compound	space group	system	experiment	method	result
CuAl2-type diiron boride	-	double counting: fixed, bands: pbesol, kelvin: 600	Fe2B (I4/mcm): band gap 0 eV (a metal, no gap), Sommerfeld coefficient 10.641 mJ/(mol K²)	PBEsol+DMFT at 600 K with a fixed double counting, paramagnetic	DMFT spectral gap in the paramagnetic state 0.0 eV; DMFT quasiparticle mass enhancement m*/mb 2.52; γ_DMFT per f.u. 45.8 mJ/(mol K²); maximum persistent local magnetic moment along one axis in the paramagnetic state (DMFT) 1.09 μB; maximum instantaneous local moment along a single axis (DMFT) 2.03 μB
ScCo	Pm-3m	-	band gap 0 eV (CsCl type, a metal, no gap), Sommerfeld coefficient 2.96 mJ/(mol K²) (CsCl type)	r²SCAN+DMFT at 600 K with a fixed double counting, paramagnetic	DMFT spectral gap in the paramagnetic state 0.0 eV; γ_DMFT per f.u. 2.4 mJ/(mol K²)
NiBi3	Pnma, orthorhombic	-	band gap 0 eV (orthorhombic, a metal, no gap), Sommerfeld coefficient 11.08 mJ/(mol K²) (from the low-temperature heat capacity, on a polycrystal)	PBEsol+DMFT at 600 K with a fixed double counting, paramagnetic	DMFT spectral gap in the paramagnetic state 0.0 eV; DMFT quasiparticle mass enhancement m*/mb 1.10; γ_DMFT per f.u. 5.4 mJ/(mol K²); maximum instantaneous local moment along a single axis (DMFT) 0.95 μB; maximum persistent local magnetic moment along one axis in the paramagnetic state (DMFT) 0.04 μB
chromium germanium carbide MAX phase	P6_3/mmc, hexagonal	double counting: fixed, bands: pbesol, kelvin: 600	Cr2GeC (Cr2AlC type, P63/mmc): band gap 0 eV (a metal, no gap), Sommerfeld coefficient 26.12 mJ/(mol K²) (specific heat)	PBEsol+DMFT at 600 K with a fixed double counting, paramagnetic	DMFT spectral gap in the paramagnetic state 0.0 eV; DMFT quasiparticle mass enhancement m*/mb 1.50; γ_DMFT per f.u. 12.8 mJ/(mol K²); maximum persistent local magnetic moment along one axis in the paramagnetic state (DMFT) 0.50 μB; maximum instantaneous local moment along a single axis (DMFT) 1.98 μB
diniobium carbide	Pbcn, orthorhombic	-	NbC0.5 (alloy, orthorhombic): band gap 0 eV (a metal, no gap), Sommerfeld coefficient 0.839 mJ/(mol K²)	PBEsol+DMFT at 600 K with a fixed double counting, paramagnetic	DMFT spectral gap in the paramagnetic state 0.0 eV; DMFT quasiparticle mass enhancement m*/mb 1.08; γ_DMFT per f.u. 3.4 mJ/(mol K²); maximum instantaneous local moment along a single axis (DMFT) 1.69 μB; maximum persistent local magnetic moment along one axis in the paramagnetic state (DMFT) 0.04 μB
Cr2AlC MAX phase	P63/mmc	u: 3.0, double counting: fixed, bands: pbesol, kelvin: 600	Cr2AlC (Cr2AlC type, P63/mmc): Sommerfeld coefficient 17.148 mJ/(mol K²) (specific heat); Cr2AlC (MAX phase, P63/mmc): band gap 0 eV (a metal, no gap)	PBEsol+DMFT at 600 K with U = 3 eV and a fixed double counting, paramagnetic	DMFT spectral gap in the paramagnetic state 0.0 eV; DMFT quasiparticle mass enhancement m*/mb 1.28; γ_DMFT per f.u. 9.3 mJ/(mol K²); maximum persistent local magnetic moment along one axis in the paramagnetic state (DMFT) 0.34 μB; maximum instantaneous local moment along a single axis (DMFT) 1.921 μB
nickel monosilicide	Pmmn, orthorhombic	-	NiSi (Pnma): band gap 0 eV (a metal, no gap), Sommerfeld coefficient 1.73 mJ/(mol K²)	PBEsol+DMFT at 600 K with a fixed double counting, paramagnetic	DMFT spectral gap in the paramagnetic state 0.0 eV; DMFT quasiparticle mass enhancement m*/mb 1.14; γ_DMFT per f.u. 1.4 mJ/(mol K²); maximum instantaneous local moment along a single axis (DMFT) 0.97 μB; maximum persistent local magnetic moment along one axis in the paramagnetic state (DMFT) 0.00 μB
CoB	Cmcm	double counting: fixed, bands: r2scan, kelvin: 600	CoB (Pnma): band gap 0 eV (a metal, no gap), Sommerfeld coefficient 0.66 mJ/(mol K²)	r²SCAN+DMFT at 600 K with a fixed double counting, paramagnetic	DMFT spectral gap in the paramagnetic state 0.0 eV; DMFT quasiparticle mass enhancement m*/mb 1.30; γ_DMFT per f.u. 1.7 mJ/(mol K²); maximum persistent local magnetic moment along one axis in the paramagnetic state (DMFT) 0.10 μB; maximum instantaneous local moment along a single axis (DMFT) 1.39 μB
CrB-type molybdenum monoboride	-	-	band gap 0 eV (β, metallic, no gap); MoB (phase not stated): Sommerfeld coefficient 2.32 mJ/(mol K²)	r²SCAN+DMFT at 600 K with a fixed double counting, paramagnetic	DMFT spectral gap in the paramagnetic state 0.0 eV; DMFT quasiparticle mass enhancement m*/mb 1.09; γ_DMFT per f.u. 2.1 mJ/(mol K²); maximum instantaneous local moment along a single axis (DMFT) 1.71 μB; maximum persistent local magnetic moment along one axis in the paramagnetic state (DMFT) 0.09 μB